Simulation summary

crystal	space group	case	theory	remark	result	lab value
Li3AlN2	Ibam	-	r²SCAN	-	V/N 9.2 Å³ per atom	Li3AlN2 (Ia-3): volume = 8.87 Å³/atom (diffraction)
corundum-type Mg$_{4}$Nb$_{2}$O$_{9}$	-	-	r²SCAN	-	V/N 10.8 Å³ per atom	volume = 10.79 Å³/atom (diffraction)
ScHfP$_{2}$	R$\bar{3}$m	-	r²SCAN	-	r2SCAN resistivity of a square wire of width 8 nm at room temperature 33.8 uOhm cm	-
Nb6Cu5Ga2	P212121	-	r²SCAN	-	signed spin polarisation of the current (majority +, minority −) 0.0 %; minimum directional plasma frequency 1.03 eV; maximum plasma frequency over all directions 1.62 eV; resistivity–MFP product 35.8 10⁻¹⁶ Ω m²; ρ$_{0λ}$ along the optimal transport axis 26.3 10⁻¹⁶ Ω m²; ρλ along the worst axis 56.8 10⁻¹⁶ Ω m²	-
Ni$_{2}$H$_{3}$AsO$_{6}$	Cm	-	r2SCAN+rVV10, at 0 K, by one route	-	spontaneous polarization 36.9 μC cm⁻²	-
Nb$_{3}$CN	R3m	-	PET-OMat-S (machine-learned potential)	without LO-TO splitting	highest-frequency Γ mode without LO–TO splitting 606 cm⁻¹	-
Mn$_{4}$NiBi$_{4}$	P6$_{3}$/mmc	-	r²SCAN	-	density 9.34 g/cc; energy relative to competing phases 116 meV/atom; atomization energy per atom 2.95 eV per atom; total density of states (TDOS) at E$_{F}$ 0.52 per eV per atom	-
rock-salt ZrSe	-	-	r²SCAN	-	net spin moment 0.00 μ_B/atom	-
NbW$_{3}$S$_{4}$Se$_{4}$	P3m1	-	PBE	-	electronic DOS in a window of about ±0.4 eV centered on the Fermi energy 0.207 states/eV per atom	-
L11 PtCu	-	under uniaxial strain of +1.5% in the [0001] direction	SevenNet-0 (machine-learned potential)	-	V/N 14.1 Å³ per atom	-
KNa$_{2}$AuO$_{2}$	Pnnm	-	r²SCAN	-	V/N 17.9 Å³ per atom	volume = 18.71 Å³/atom (diffraction)
Hf$_{4}$Mn$_{5}$Fe$_{3}$	Amm2	double counting: fixed, kelvin: 600	PBEsol+DMFT at 600 K with a fixed double counting, paramagnetic	-	computed paramagnetic-phase band gap from dynamical mean-field theory 0.0 eV; DFT+DMFT mass enhancement factor 2.3; coefficient of the T-linear electronic heat capacity per formula unit in DMFT 137.0 mJ/(mol K²); maximum persistent local magnetic moment along one axis in the paramagnetic state (DMFT) 1.3 μ_B; maximum instantaneous local moment along a single axis (DMFT) 2.46 μ_B	-
HfTiC	R3m	-	PBEsol	-	elastic constant C$_{13}$ 72.73 GPa; elastic constant C$_{33}$ 231.3 GPa; elastic constant C$_{44}$ 58.52 GPa; free-carrier plasma energy averaged over all directions 3.724 eV; intraband plasma energy for polarisation parallel to the basal plane 3.995 eV; intraband plasma frequency ω$_{p}$ (E ∥ c) 3.110 eV	-
Pt$_{2}$ZnGa$_{2}$Si	P$\bar{4}$m2	wavelength: 532, thickness: 10	PBEsol, from the optical spectrum	-	ħω_p (Drude) 7.06 eV	-
γ-copper(I) bromide	-	-	r²SCAN	-	a-axis length 5.657 Å; density 5.264 g/cc; average nearest-neighbor distance ⟨d$_{NN}$⟩ 2.449 Å	a = 5.691 Å (zincblende), density = 5.169 g/cm³ (zincblende, single crystal, 300 K, X-ray density)
AgMgPdSn	F$\bar{4}$3m	fixed LiMgPdSn cell	optB88-vdW	-	frequency of the lowest Γ-point optical mode (negative values denote imaginary frequencies) 103.1 cm⁻¹	-